Values from experiment

Task: give the experimental result for UO3 (α, P-3m1, 4 atoms per cell).
Answer: conventional cell volume 56.92 Å³

Q: What conventional cell volume has been measured for Nb2CuC (P63/mmc, Z = 2, powder, X-ray diffraction)?
A: 117 Å³.

Q: What conventional cell volume has been measured for Na2O (antifluorite, Fm-3m, 12 atoms per cell)?
A: 171.4 Å³.

Task: give the experimental result for Cr2WO6 (P42/mnm, 18 atoms per cell, diffraction).
Answer: conventional cell volume 186.2 Å³

Q: What conventional cell volume has been measured for KB2SbO6 (Cc, 40 atoms per cell, 293 K, diffraction)?
A: 485.9 Å³.

Q: What conventional cell volume has been measured for ZrFe2 (Fd-3m, Z = 8)?
A: 354 Å³.

Task: give the experimental result for Ca3Ir4Ge4 (I-43m, 22 atoms per cell, 293 K, powder X-ray diffraction).
Answer: conventional cell volume 433.8 Å³

Task: give the experimental result for GaSbH9C3Cl3 (Pnma, 68 atoms per cell, 173 K, diffraction).
Answer: conventional cell volume 983.7 Å³

Task: give the experimental result for YbNi2 (cubic MgCu2 type Laves phase, Fd-3m, 24 atoms per cell, single crystal, powder XRD).
Answer: conventional cell volume 356.7 Å³

Q: What conventional cell volume has been measured for NbS2 (P63/mmc, 6 atoms per cell, X-ray diffraction)?
A: 114.8 Å³.

Task: give the experimental result for HgBr (HgCl type, I4/mmm, 8 atoms per cell).
Answer: conventional cell volume 241.5 Å³

Q: What conventional cell volume has been measured for C5H12Br3GaP (P-1, Z = 2, 120 K, diffraction)?
A: 581.1 Å³.

Task: give the experimental result for CaCu3Co4O12 (Im-3, 40 atoms per cell).
Answer: conventional cell volume 361.3 Å³

Q: What conventional cell volume has been measured for CoSb3 (Im-3, Z = 8)?
A: 738 Å³.

Q: What conventional cell volume has been measured for HfAl2 (Zn2Mg type, P63/mmc, 12 atoms per cell)?
A: 204.9 Å³.

Task: give the experimental result for KTl2MoF6 (Fm-3m, 40 atoms per cell, diffraction).
Answer: conventional cell volume 723.4 Å³